Crystal  Space group  System  experimental value  Method  Average volume per atom [Å³ per atom]
TiPt8  I4/mmm  -  volume 14.96 Å³/atom (diffraction)  GFN1-xTB (tight binding)  16.8
Zn8Ni4La  I4/mmm  -  -  r²SCAN  14.2
RuCrMo2N4  P-3m1  -  -  HSE  9.4
H5NBr2  Imm2  at a pressure of 4 GPa  -  rVV10  13.3